{"compound": "MgTe", "space_group": "F-43m", "experimental value": "band gap = 3.67 eV (2 K)", "method": "DFT-r2SCAN", "calculated band-gap energy [eV]": 3.10}